DFT results

Task: estimate the r2SCAN meta-GGA result for La₂ZrIr₄Ge₃ in P4̄m2.
Answer: ΔE_hull 6 meV atom⁻¹, cohesive energy Ec 6.29 eV/atom, DOS at the Fermi level 0.40 per eV per atom, γ_band 9.5 mJ/(mol K²), crystallographic density Dx 11.59 g cm⁻³ and ΔEf with SOC -0.907 eV/atom

Q: What does PBEsol+DMFT give for ZnNi₃O₄ in Pm3̄n?
A: The electronic specific heat coefficient is 113.60 mJ/(mol K²).

Task: estimate the r2SCAN meta-GGA result for Ti₃MnPd₂Al₃ in P6̄2m.
Answer: ΔE_hull 64 meV atom⁻¹, cohesive energy Ec 4.56 eV/atom, DOS at the Fermi level 0.64 per eV per atom, γ_band 13.50 mJ/(mol K²) and crystallographic density Dx 6.06 g cm⁻³

Task: estimate the r2SCAN meta-GGA result for Sc8Ga2Sn in C2/m.
Answer: ΔE_hull 61 meV atom⁻¹, cohesive energy Ec 4.16 eV/atom, DOS at the Fermi level 0.86 per eV per atom, γ_band 22.3 mJ/(mol K²), crystallographic density Dx 4.26 g cm⁻³ and ΔEf with SOC -0.420 eV/atom

Q: What does DFT (PBEsol) give for Hf3GeO8 in P-43m?
A: The softest optical mode frequency at q = 0 (negative if unstable) is 109.6 1/cm, the coefficient of linear expansion at 300 K averaged over the three principal axes is 5.934 ×10⁻⁶ K⁻¹, the thermodynamic Grüneisen parameter γth at 300 K is 1.518, the Cp at 300 K is 222.5 J/(mol K) and the entropy at 298.15 K is 214.8 J/(mol K).

In the lab, Mn3Si (Fm-3m) shows a Sommerfeld coefficient of 68.8 mJ/(mol K²) (roughly, at low temperatures, from the heat capacity, on a polycrystal).
Task: estimate the PBEsol+DMFT result for trimanganese silicide (Mn3Si) in Pm3̄n (at p = 6 GPa).
Answer: electronic specific heat coefficient 31.044 mJ/(mol K²)

Task: estimate the r2SCAN meta-GGA result for BaBi₂Mo₄O₁₆ in C2/c.
Answer: vibrational entropy at 50 K 67 J/(mol K), vibrational entropy at 100 K 186 J/(mol K), vibrational entropy at 200 K 396 J/(mol K), vibrational entropy at 298 K 557 J/(mol K), vibrational entropy at 600 K 897 J/(mol K) and vibrational entropy at 1000 K 1175 J/(mol K)

Task: estimate the r2SCAN meta-GGA result for BaBr₂·2H₂O in C2/c.
Answer: isochoric molar heat capacity at 50 K 57.6 J/(mol K), isochoric molar heat capacity at 100 K 94.5 J/(mol K), isochoric molar heat capacity at 200 K 128.7 J/(mol K), isochoric molar heat capacity at 298 K 147.6 J/(mol K), isochoric molar heat capacity at 600 K 171.9 J/(mol K) and isochoric molar heat capacity at 1000 K 187.2 J/(mol K)